Compound & Symmetry & System & Theory & Remark & Result & experimental value \\
\hline
tetragonal barium gold gallium germanide (BaAu$_{2}$GaGe) & #119 & - & r2SCAN & - & shear modulus μ 25.5 GPa; Young's modulus of elasticity 67.8 GPa; Poisson's ratio σ 0.33; volumetric mass density 9.63 g cm⁻³; modulus of hydrostatic compression 65.8 GPa; elastic anisotropy index Aᵁ 1.0 & - \\
cubic copper scandium selenide (CuSc$_{2}$Se$_{4}$) & #227 & - & r2SCAN+rVV10 & - & net magnetic moment μ 0.00 μB/atom & - \\
Rh2Pd & P-3m1 & neutral Rh vacancy, 27-atom cell & HSE06 & - & electronic DOS in a window of about ±0.4 eV centered on the Fermi energy 1.032 states/eV per atom & - \\
TiN (001) on top of ZnO (10$\bar{1}$0) & - & - & r2SCAN+rVV10 & this method failed a lab check: a work of adhesion's change between two substrates & work of separation W$_{sep}$ 1.33 J/m^2; min(W$_{sep}$, 2γ_metal) 1.33 J/m^2; Young–Dupré contact angle 105 ° & - \\
orthorhombic CdSnSbAs & #24 & electron carriers & r2SCAN + spin-orbit coupling & The undoped crystal's own electrons and holes change the coefficient by 10 μV/K or more up to 10¹⁸ per cm³ at 300 K, up to 10¹⁹ at 600 K and up to 10¹⁹ at 900 K, and the second set's often at heavier doping and lower temperature too. Those values hang on the gap, and on giving electrons and holes the same relaxation time. r2SCAN usually makes a gap too narrow. HSE06 gives these bands a gap of 0.01 eV & peak relaxation-time-normalized power factor at 300 K 3.7 ×10¹⁰ W/(m K² s); peak relaxation-time-normalized power factor at 600 K 15 ×10¹⁰ W/(m K² s); peak relaxation-time-normalized power factor at 900 K 34 ×10¹⁰ W/(m K² s) & - \\
cubic Y$_{6}$Sn$_{2}$ON & #225 & - & r2SCAN & - & bulk elastic modulus 92 GPa & - \\
LaTcO4Br & C2/m & - & r2SCAN & - & minimum technetium–oxygen bond distance d$_{min}$ 1.72 Å; minimum lanthanum–oxygen bond distance d$_{min}$ 2.44 Å; minimum lanthanum–bromine bond distance d$_{min}$ 3.02 Å & - \\
tetragonal Co-Cu-Al compound CoCu$_{2}$Al$_{3}$ & #123 & - & r2SCAN & - & magnetisation μ$_{0M}$ 0.11 T; spin polarization at the Fermi level 26 % & - \\
monoclinic rhodium zinc silicide (Rh$_{8}$Zn$_{3}$Si$_{5}$) & #6 & - & r2SCAN & - & formation energy from the elements -0.60 eV/atom & - \\
TiMoNiGa5 & Pmm2 & - & PBEsol & - & formation energy from the elements -0.31 eV/atom & - \\
GaN–In$_{0.1875}$Al$_{0.1875}$Ga$_{0.625}$N heterointerface, strained to GaN (0001) & - & - & HSE06 + spin-orbit coupling & - & ΔE$_{c}$ (In$_{0.1875}$Al$_{0.1875}$Ga$_{0.625}$N relative to GaN) -0.279 eV; calculated bandgap of GaN 3.223 eV; calculated bandgap of In$_{0.1875}$Al$_{0.1875}$Ga$_{0.625}$N 2.895 eV & - \\
monoclinic La-Co-Ni-Rh compound La$_{8}$CoNi$_{2}$Rh & #10 & - & r2SCAN & - & Ni 3d PDOS per atom integrated over occupied states 8.8; occupied Ni 3d band centre relative to E$_{F}$ -2.32 eV; Rh 4d PDOS per atom integrated over occupied states 8.3; occupied Rh 4d band centre relative to E$_{F}$ -2.89 eV & - \\
triclinic Fe$_{3}$H$_{9}$S$_{2}$O$_{15}$ & #1 & - & r2SCAN+U+rVV10 & - & formation energy from the elements -1.39 eV/atom & - \\
monoclinic La$_{2}$ZnMnO$_{6}$ & - & at a temperature of 300 K & r2SCAN+U & - & median mean free path of heat-carrying phonons 29 nm; median v$_{g}$ of heat-carrying phonons 2.9 km/s; κ-weighted median phonon relaxation time 8.7 ps & - \\
orthorhombic thallium tantalum sulfide (TlTaS$_{3}$) & #62 & r²SCAN-relaxed geometry & G₀W₀@HSE06 & - & calculated electronic band gap 1.40 eV & optical gap = 0.78 eV (at an unstated temperature) \\
SnGeSeTe & P4mm & at 1.5 GPa & PBEsol & - & unit-cell parameter a 4.156 Å; unit-cell parameter c 6.083 Å; volumetric mass density 6.290 g cm⁻³; average nearest-neighbor distance ⟨d$_{NN}$⟩ 2.759 Å; shortest Ge nearest-neighbour distance 2.567 Å; distance from Ge to its farthest first-shell neighbor 2.567 Å & - \\